Computed values

| Crystal | Symmetry | System | Theory | Remark | Result | observed |
|---|---|---|---|---|---|---|
| NiAs-type ScTe | P63/mmc | - | DFT-PBEsol | - | lowest optical-branch frequency at the BZ center (negative for an imaginary mode) 120.1 cm⁻¹; ab-plane electron-phonon resistivity at 300 K 57.46 μΩ·cm; ρph(300 K) along c 36.05 μΩ·cm; electron-phonon coupling parameter 0.378; electronic mean free path at T = 300 K 4.035 nm | - |
| SnN₃ | R-3m | - | DFT-r2SCAN | - | lowest optical-branch frequency at the BZ center (negative for an imaginary mode) 113.2 cm⁻¹ | - |
| cubic BAs | F-43m | +2.4% uniaxial strain along [111] | PET-MAD-S 1.6 (machine-learned potential) | - | lowest optical-branch frequency at the BZ center (negative for an imaginary mode) 646.8 cm⁻¹; directionally averaged lattice thermal conductivity κL at 300 K 1123 W/mK; lattice contribution to the thermal conductivity normal to the c axis at 300 K 1132 W/mK; κph ∥ c at 300 K 1106 W/mK; average κL at 300 K (isotopically pure) 1283 W/mK | BAs (zincblende, F-43m): thermal conductivity 1000 W/(m K) (single crystal, grown by chemical vapor transport); unstrained BAs (F-43m): thermal conductivity 1500 W/(m K) (295 K, nanosecond TDTR); unstrained BAs (zincblende, F-43m): thermal conductivity 1300 W/(m K) (single crystal, 298 K) |
| NbTaGe | P3m1 | - | DFT-r2SCAN | - | lowest optical-branch frequency at the BZ center (negative for an imaginary mode) 132.3 cm⁻¹; ab-plane electron-phonon resistivity at 300 K 23.84 μΩ·cm; ρph(300 K) along c 27.01 μΩ·cm; electron-phonon coupling parameter 0.449; electronic mean free path at T = 300 K 7.382 nm | - |
| cubic LuH₂ | - | +2.25% biaxial strain in the (001) plane | DFT-r2SCAN | - | lowest optical-branch frequency at the BZ center (negative for an imaginary mode) 935.7 cm⁻¹; ab-plane electron-phonon resistivity at 300 K 14.84 μΩ·cm; ρph(300 K) along c 15.58 μΩ·cm; electron-phonon coupling parameter 0.348; electronic mean free path at T = 300 K 9.468 nm | unstrained LuH2 (cubic fluorite, Fm-3m): resistivity 9.3 μΩ cm (295 K, four-probe resistivity) |
| Al₂AsSb | P-4m2 | - | PBE+D3(BJ) | - | lowest optical-branch frequency at the BZ center (negative for an imaginary mode) 73.46 cm⁻¹ | - |
| Al₂PtIr | P4/mmm | - | MACE-MPA-0 (machine-learned potential) | - | lowest optical-branch frequency at the BZ center (negative for an imaginary mode) 45.84 cm⁻¹ | - |
| SnZn₂SiO₆ | R3 | - | MACE-MPA-0 (machine-learned potential) | - | lowest optical-branch frequency at the BZ center (negative for an imaginary mode) 95.26 cm⁻¹ | - |
| hcp Re | - | +3% biaxial strain in the (10-10) plane, other dimensions held | PET-MAD-S 1.6 (machine-learned potential) | - | lowest optical-branch frequency at the BZ center (negative for an imaginary mode) 91.29 cm⁻¹ | - |
| wurtzite SiC | - | -0.75% biaxial strain in the (10-10) plane | EDIP (force field) | - | lowest optical-branch frequency at the BZ center (negative for an imaginary mode) 308.8 cm⁻¹ | - |
| rock-salt ZrN | Fm-3m | -3% biaxial strain in the (001) plane | DFT-PBEsol | - | lowest optical-branch frequency at the BZ center (negative for an imaginary mode) 466.1 cm⁻¹; ab-plane electron-phonon resistivity at 300 K 8.449 μΩ·cm; ρph(300 K) along c 13.27 μΩ·cm; electron-phonon coupling parameter 0.673; electronic mean free path at T = 300 K 6.970 nm | unstrained ZrN (Fm-3m): resistivity 20 μΩ cm (ceramic), resistivity 13.5 μΩ cm (298 K, conductivity), electron–phonon coupling constant 0.67 |
| VNbCN | P3m1 | - | DFT-PBEsol | - | lowest optical-branch frequency at the BZ center (negative for an imaginary mode) 198.2 cm⁻¹; ab-plane electron-phonon resistivity at 300 K 21.60 μΩ·cm; ρph(300 K) along c 24.14 μΩ·cm; electron-phonon coupling parameter 0.489; electronic mean free path at T = 300 K 4.913 nm | - |
| hcp Ag | P63/mmc | +1% biaxial strain in the (0001) plane, other dimensions held | DFT-r2SCAN | - | lowest optical-branch frequency at the BZ center (negative for an imaginary mode) 67.51 cm⁻¹ | - |
| fluorite-type SrCl2 | Fm-3m | -2% biaxial strain in the (001) plane | DFT-PBEsol | - | lowest optical-branch frequency at the BZ center (negative for an imaginary mode) 150.8 cm⁻¹; average high-frequency dielectric constant 3.064; static refractive index n(0) averaged over directions 1.750; refractive index difference ne − no 0.006 | unstrained SrCl2 (Fm-3m): refractive index 1.65 (at 589 nm); unstrained SrCl2 (fluorite, Fm-3m): electronic permittivity 2.72 (low temperature) |
| AlInP₂ | P3m1 | - | PET-MAD-S 1.6+D3(BJ) (machine-learned potential) | - | lowest optical-branch frequency at the BZ center (negative for an imaginary mode) 77.22 cm⁻¹; directionally averaged lattice thermal conductivity κL at 300 K 39.86 W/mK; lattice contribution to the thermal conductivity normal to the c axis at 300 K 45.58 W/mK; κph ∥ c at 300 K 28.42 W/mK; average κL at 300 K (isotopically pure) 40.02 W/mK | - |
| AgCuAl | F-43m | - | DFT-PBEsol | - | lowest optical-branch frequency at the BZ center (negative for an imaginary mode) 174.1 cm⁻¹; electron-phonon coupling parameter 0.478; electronic mean free path at T = 300 K 12.30 nm | - |
| InTaN₂ | P3m1 | - | MACE-MPA-0 (machine-learned potential) | doubtful: it relaxed to a cell whose proportions differ from the given one's by over 8% | lowest optical-branch frequency at the BZ center (negative for an imaginary mode) 39.47 cm⁻¹ | - |
| Co₂RhTa | P4/mmm | - | DFT-r2SCAN | - | lowest optical-branch frequency at the BZ center (negative for an imaginary mode) 138.8 cm⁻¹ | - |
| ZnCaSe₂ | P3m1 | - | DFT-PBEsol | - | lowest optical-branch frequency at the BZ center (negative for an imaginary mode) 32.74 cm⁻¹; average high-frequency dielectric constant 5.873; static refractive index n(0) averaged over directions 2.424 | - |
| hcp Zn | P6₃/mmc | - | DFT-PBE | - | lowest optical-branch frequency at the BZ center (negative for an imaginary mode) 70.23 cm⁻¹ | - |
| AgW₃ | Pm-3m | - | DFT-r2SCAN | - | lowest optical-branch frequency at the BZ center (negative for an imaginary mode) 137.2 cm⁻¹; electron-phonon coupling parameter 0.458; electronic mean free path at T = 300 K 7.279 nm | - |
| NiPtSi₄ | R-3m | - | PET-OMat-S (machine-learned potential) | - | lowest optical-branch frequency at the BZ center (negative for an imaginary mode) 54.68 cm⁻¹ | - |
| zincblende BeS | F-43m | -3% uniaxial strain along [111] | PET-OMAD-S (machine-learned potential) | - | lowest optical-branch frequency at the BZ center (negative for an imaginary mode) 581.4 cm⁻¹ | - |
| AlYN₂ | P3m1 | at 3 GPa | PET-OMAD-S (machine-learned potential) | - | lowest optical-branch frequency at the BZ center (negative for an imaginary mode) 162.6 cm⁻¹; directionally averaged lattice thermal conductivity κL at 300 K 19.29 W/mK; lattice contribution to the thermal conductivity normal to the c axis at 300 K 21.54 W/mK; κph ∥ c at 300 K 14.79 W/mK; average κL at 300 K (isotopically pure) 19.29 W/mK | - |